Simulation summary

At the DFT (r2SCAN) level, UFeAl2 (Cmcm) shows a bulk modulus of 102 GPa.
According to DFT (PBEsol), BaY<sub>2</sub>O<sub>4</sub> (barium yttrium oxide) (#227) has a bulk modulus of 113 GPa.
According to DFT (r2SCAN), Cr<sub>2</sub>NiIr (#123) has a bulk modulus of 197 GPa.
At the DFT (r2SCAN) level, Zn4B6O12Se (I-43m) shows a bulk modulus of 191 GPa.
At the DFT (r2SCAN) level, RuB (ruthenium monoboride) (#71) shows a bulk modulus of 306 GPa. In experiments on RuB (P-6m2), the bulk modulus is 261 GPa (powder).
According to DFT (r2SCAN), YMg10Ag2 (Fmmm) has a bulk modulus of 48 GPa.
According to DFT (r2SCAN), Nd<sub>4</sub>Mg<sub>3</sub>Co<sub>2</sub> (#10) has a bulk modulus of 41 GPa.
At the DFT (r2SCAN) level, V<sub>4</sub>Al<sub>41</sub> (#216) shows a bulk modulus of 96 GPa.
At the DFT (r2SCAN) level, Nb<sub>2</sub>PtZn<sub>3</sub> (#194) shows a bulk modulus of 183 GPa.
At the DFT (r2SCAN) level, Ta<sub>2</sub>MoIr (#131) shows a bulk modulus of 269 GPa.
According to DFT (r2SCAN), Zr<sub>5</sub>Ge<sub>3</sub> (#193) has a bulk modulus of 129 GPa.
According to DFT (r2SCAN), Cs<sub>2</sub>SiSb<sub>2</sub> (#72) has a bulk modulus of 15 GPa.
According to DFT (r2SCAN), Ni<sub>9</sub>ZnP<sub>2</sub> (#123) has a bulk modulus of 217 GPa.
According to DFT (r2SCAN), Ti<sub>5</sub>Mo (#2) has a bulk modulus of 127 GPa.
According to revTPSS, BaTiSi<sub>3</sub>O<sub>9</sub> (#188) has a bulk modulus of 112 GPa. Experiment gives it a bulk modulus of 117.9 GPa (benitoite, low-pressure hexagonal, single crystal, single-crystal X-ray diffraction compression).
At the DFT (PBEsol) level, LiAlTe<sub>2</sub> (lithium aluminum telluride) (#164) shows a bulk modulus of 41 GPa.
At the DFT (r2SCAN) level, Na<sub>2</sub>C<sub>3</sub>O<sub>2</sub> (#15) shows a bulk modulus of 38 GPa.
At the DFT (r2SCAN) level, Na<sub>4</sub>SeO<sub>5</sub> (#2) shows a bulk modulus of 54 GPa.
At the r2SCAN+rVV10 level, KAs (#19) shows a bulk modulus of 20 GPa.
At the DFT (r2SCAN) level, Ti<sub>5</sub>FeSb<sub>2</sub> (#140) shows a bulk modulus of 123 GPa.
At the DFT (r2SCAN) level, Rh<sub>2</sub>Zn<sub>4</sub>GeSi (#187) shows a bulk modulus of 145 GPa.
At the PET-MAD-S 1.6 (machine-learned potential) level, BaSr<sub>5</sub>Mg<sub>2</sub>Ag<sub>4</sub> (#139) shows a bulk modulus of 28 GPa.
According to DFT (PBEsol), Ti<sub>4</sub>W<sub>5</sub> (#164) has a bulk modulus of 205 GPa.
According to r2SCAN+U, Ba<sub>3</sub>ZnMo<sub>2</sub>O<sub>9</sub> (#5) has a bulk modulus of 139 GPa.
At the DFT (r2SCAN) level, TiAuAl (#216) shows a bulk modulus of 131 GPa.
According to DFT (r2SCAN), Sc<sub>8</sub>Sb<sub>3</sub>PTe<sub>4</sub> (#166) has a bulk modulus of 70 GPa.
According to DFT (r2SCAN), YIrGa<sub>6</sub> (#123) has a bulk modulus of 98 GPa.
At the DFT (r2SCAN) level, TbReB<sub>4</sub> (#55) shows a bulk modulus of 240 GPa.
At the DFT (r2SCAN) level, Na<sub>2</sub>Li<sub>5</sub>Sn<sub>4</sub> (#166) shows a bulk modulus of 25 GPa.
At the DFT (r2SCAN) level, Na2Rh12Sb7 (P-6) shows a bulk modulus of 143 GPa.
At the r2SCAN+U level, TiTcO<sub>4</sub> (#14) shows a bulk modulus of 242 GPa.
At the DFT (r2SCAN) level, Mg<sub>4</sub>SnSb (#123) shows a bulk modulus of 41 GPa.